Simulation summary

Within r2SCAN, intermetallic Ti3Mn8Al in P3m1 is found to have a normalized volume derivative of the magnetic moment, (V/M)(dM/dV) of 2.08 and a bulk modulus of elasticity of 73.6 GPa.
Experiment gives Na2IrO3 (C2/m) a bulk modulus of 89.9 GPa (single crystal, high-pressure single-crystal X-ray diffraction). honeycomb Na2IrO3 was studied in r2SCAN, where its normalized volume derivative of the magnetic moment, (V/M)(dM/dV) equals 0.08 and its bulk modulus of elasticity equals 105 GPa.
CsK2TcO4 in I-42m was studied in r2SCAN, where its normalized volume derivative of the magnetic moment, (V/M)(dM/dV) equals 0.03 and its bulk modulus of elasticity equals 31.4 GPa.
Th7Te12 in P-6 was studied in r²SCAN+rVV10, where its normalized volume derivative of the magnetic moment, (V/M)(dM/dV) equals 1.09 and its bulk modulus of elasticity equals 75.0 GPa.
Within r²SCAN+rVV10, (O2)RuF5 in Immm is found to have a normalized volume derivative of the magnetic moment, (V/M)(dM/dV) of 0.06 and a bulk modulus of elasticity of 10.8 GPa.
scandium antimonide (Sc4Sb3) in I-43d was studied in r2SCAN, where its normalized volume derivative of the magnetic moment, (V/M)(dM/dV) equals 0.74 and its bulk modulus of elasticity equals 75.3 GPa.
Within r2SCAN, Sc2MnFeGe2 in Ibam is found to have a normalized volume derivative of the magnetic moment, (V/M)(dM/dV) of 0.68 and a bulk modulus of elasticity of 96.0 GPa.
Ag2Cu3F10 in C2/m was studied in r2SCAN, where its normalized volume derivative of the magnetic moment, (V/M)(dM/dV) equals -0.06 and its bulk modulus of elasticity equals 66.0 GPa.
Y8Ag2Ga in C2/m was studied in r2SCAN, where its normalized volume derivative of the magnetic moment, (V/M)(dM/dV) equals 0.94 and its bulk modulus of elasticity equals 53.1 GPa.
Within r2SCAN, intermetallic MnAl2 in C2/c is found to have a normalized volume derivative of the magnetic moment, (V/M)(dM/dV) of 1.48 and a bulk modulus of elasticity of 95.2 GPa.
Within r2SCAN, scandium titanium zinc nitride (ScTi2ZnN) in P4/mmm is found to have a normalized volume derivative of the magnetic moment, (V/M)(dM/dV) of 4.67 and a bulk modulus of elasticity of 146 GPa.
magnesium nickel boride (Mg2Ni6B) in Fm-3m was studied in r2SCAN, where its normalized volume derivative of the magnetic moment, (V/M)(dM/dV) equals 0.71 and its bulk modulus of elasticity equals 166 GPa.
intermetallic Y3CoAg in P-1 was studied in r2SCAN, where its normalized volume derivative of the magnetic moment, (V/M)(dM/dV) equals 1.56 and its bulk modulus of elasticity equals 53.7 GPa.
Within r2SCAN, barium bismuth platinum oxide (BaBiPtO6) in P312 is found to have a normalized volume derivative of the magnetic moment, (V/M)(dM/dV) of 0.07 and a bulk modulus of elasticity of 81.5 GPa.
thallium vanadium chloride (Tl5V3Cl12) in P-62m was studied in r²SCAN+U+rVV10, where its normalized volume derivative of the magnetic moment, (V/M)(dM/dV) equals -0.03 and its bulk modulus of elasticity equals 28.8 GPa.
Within r2SCAN, calcium platinum indium oxide (Ca2PtInO6) in P21/c is found to have a normalized volume derivative of the magnetic moment, (V/M)(dM/dV) of 2.15 and a bulk modulus of elasticity of 160 GPa.